Computed values

With r2SCAN, we obtain for orthorhombic ScPt₂Zn (Pmmn, no. 59) a D(E_F) of 0.37 per eV per atom.
Calculations on orthorhombic La₂S₂Te (Immm, no. 71) with HSE06 yield a theoretical energy gap of 2.73 eV.
Calculations on tetragonal Pt₁₂Ga₃Sn (P4/mmm, no. 123) with r2SCAN yield a N_5d(E_F) of Pt in states/(eV·Pt atom) of 0.71, a N_4s(E_F) of Ga in states/(eV·Ga atom) of 0.020, a N_4p(E_F) of Ga in states/(eV·Ga atom) of 0.021, a N_5s(E_F) of Sn in states/(eV·Sn atom) of 0.007 and a N_5p(E_F) of Sn in states/(eV·Sn atom) of 0.023.
With r²SCAN+U, we obtain for ZnMnCr2O6 (R3) a Mn–O nearest-neighbor distance of 1.91 Å, a Cr–O nearest-neighbor distance of 1.97 Å and a Zn–O nearest-neighbor distance of 1.97 Å.
Calculations on a neutral N-site vacancy (V_{N}) in orthorhombic ruthenium dinitride (Pnnm, no. 58) (N-rich) with r2SCAN yield a formation energy before relaxation of 2.04 eV and a change in net magnetic moment of 0.0 Bohr magnetons.
Calculations on orthorhombic NiVTe₂ (Pmna, no. 53) with r²SCAN+rVV10 yield a number of 3d electrons per nickel atom in filled states of 8.9, a normalized first moment of the occupied Ni 3d projected density of states about E_F of -2.23 eV, a number of 3d electrons per vanadium atom in filled states of 3.9, a normalized first moment of the occupied V 3d projected density of states about E_F of -1.84 eV, a number of 5s electrons per tellurium atom in filled states of 1.8 and a normalized first moment of the occupied Te 5s projected density of states about E_F of -11.78 eV.
With r2SCAN, we obtain for hexagonal GaTaSe₂ (P6̄m2, no. 187) an average volume per atom of 22.8 Å3/atom.
With HSE06, we obtain for RbSnP2S7 (C2) a theoretical energy gap of 0.51 eV.
With PET-MAD-S 1.6 (machine-learned potential), we obtain for cubic Cu₇In (Fm3̄m, no. 225) a frequency of the lowest Γ-point optical mode (negative values denote imaginary frequencies) of 90.58 1/cm.
Calculations on trigonal ZrVNb₂N₄ (P3m1, no. 156) with rVV10 yield a theoretical energy gap of 0.00 eV.
Calculations on rhombohedral LuScB₂O₆ (R3̄, no. 148) with CAM-B3LYP yield an average volume per atom of 10.7 Å3/atom.
Calculations on La2PdSi (P21/m) with r2SCAN yield an average Bader charge of La of 1.38 e, an average Bader charge of Pd of -1.39 e and an average Bader charge of Si of -1.37 e.
With r2SCAN, we obtain for monoclinic Sr₂(PO₄)I (P2₁/c, no. 14) an average volume per atom of 20.0 Å3/atom.
With r²SCAN+U, we obtain for monoclinic K₃Co₂F₇ (C2, no. 5) an elastic stiffness constant C46 of -1.3 GPa.
Calculations on Y2O2S (Immm) with HSE06 yield a theoretical energy gap of 4.13 eV. As measured, Y2O2S (P-3m1) has a band gap of 4.8 eV.
With r2SCAN, we obtain for SmSbO4 (P21/c) a Sb–O nearest-neighbor distance of 1.94 Å and a Sm–O nearest-neighbor distance of 2.28 Å.
Calculations on a (100) surface slab of ZrVSb (about 8 Å thick (on the ordered crystal's own axes), with P for the outermost Sb) with PBEsol (remark: doubtful) yield a DOS within ~0.2 eV of E_F of 0.863 states/eV per atom, a DOS spin polarization near E_F of 9.50 % and a max. atomic spin moment m_s of 1.613 Bohr magnetons.
With the learned potential PET-MAD, at its own relaxed structure and not DFT's, we obtain for tetragonal CuP₃ (P4̄m2, no. 115) a MLIP-relaxed volume of 16.99 Å3/atom, a MLIP formation energy (MLIP-relaxed structures) of -0.073 eV atom⁻¹ and a machine-learned force field energy above the hull of competing phases at MLFF-optimised geometries of 77 meV per atom.
Calculations on La2CuSi (Fm-3m) with r2SCAN yield a heat of formation of -0.40 eV atom⁻¹.
Calculations on iridium (-1.6% biaxial strain in the (111) plane) with r2SCAN yield a DOS within ~0.2 eV of E_F of 0.856 states/eV per atom, a mean carrier speed at the Fermi energy of 8.279 10⁵ m/s, a ħω_p (directional average) of 11.05 eV, a ħω_p,ab of 11.04 eV, an unscreened plasma frequency along c of 11.08 eV and a product of resistivity and electron mean free path, averaged over directions of 3.667 10⁻¹⁶ Ω m². Measurements on Ir (Fm-3m) find a product of resistivity and mean free path of 3.8 10⁻¹⁶ Ω m² (film, 295 K, by Fuchs' model, Fuchs-Sondheimer fit of resistivity against thickness).
Calculations on tetragonal Cd₄SSe₂Te (P4̄m2, no. 115) (+1% uniaxial strain along [001]) with PET-OMAD-S+D3(BJ) (machine-learned potential) yield an average volume per atom of 27.8 Å3/atom.
With r2SCAN, we obtain for LiVS2 (P-3m1) a colour parameter L* of 58, an a* coordinate in CIELAB color space of -1, a CIE 1976 b* coordinate of -4 and a metric chroma C*_ab of 4.
Calculations on a (101) film of Y3Rh2Sn (about 10 Å thick (on the ordered crystal's own axes), with Pt for the outermost Rh) with LDA yield a theoretical energy gap of 0.00 eV.
With rSCAN, we obtain for hexagonal Ti₂Se₃Te (P6̄m2, no. 187) (-1.2% uniaxial strain along [0001]) a DOS within ~0.4 eV of E_F of 0.557 states/eV per atom.
With r2SCAN, we obtain for monoclinic ZnPb₂Br₅Cl (Cm, no. 8) a frequency of the lowest Γ-point optical mode (negative values denote imaginary frequencies) of -38.85 1/cm, a direction-averaged optical dielectric constant of 4.294 and an isotropically averaged refractive index n(λ → ∞) of 2.072.
Calculations on monoclinic Pr₂OSe₂ (P2₁/c, no. 14) with HSE06 (remark: 4f levels left out) yield a theoretical energy gap of 2.90 eV.
Calculations on rhombohedral Tl₃VSe₃S (R3m, no. 160) with PET-OMat-S (machine-learned potential) yield a heat of formation of -0.57 eV atom⁻¹.
With r2SCAN, we obtain for rhombohedral Sc₂CSe (R3̄m, no. 166) a theoretical energy gap of 0.00 eV.
Calculations on cubic Ba₂LuBiO₆ (Fm3̄m, no. 225) with HSE06 yield a theoretical minimum direct band gap of 3.45 eV, a theoretical E_gap with SO coupling of 3.40 eV and a theoretical smallest direct gap including spin–orbit coupling (SOC) of 3.49 eV.
Calculations on orthorhombic Y₃Rh (Pnma, no. 62) with r2SCAN yield a theoretical energy gap of 0.00 eV. When it is measured, the band gap is 0 eV (a metal, no gap).
Calculations on the (001) surface of NdOCl (P4/nmm) (slab: large) with the study of adsorption in HSE06 (starting from r²SCAN+rVV10's structures) yield an energy of adsorption of H₂O from the Heyd–Scuseria–Ernzerhof (HSE06) functional of -0.62 eV.
Calculations on a N dopant on a S site (N_{S}) in spinel zinc thioaluminate with r²SCAN with HSE06 band edges (remark: further charges may be stable) yield an unpaired-electron count n_unp at a net charge of +1 of 0.00, an unpaired-electron count n_unp at a net charge of 0 of 1 and an unpaired-electron count n_unp at a net charge of -1 of 0.00.